DFT results

## β-Sr2SiO4 (P21/c), (110) surface
r2SCAN results
surface energy per unit area: 0.97 J m⁻²

## CH3NdO7S (P4_1)
r2SCAN+rVV10 results
atomic volume: 10.5 Å³/atom
lab value: volume 10.94 Å³/atom (296 K, diffraction)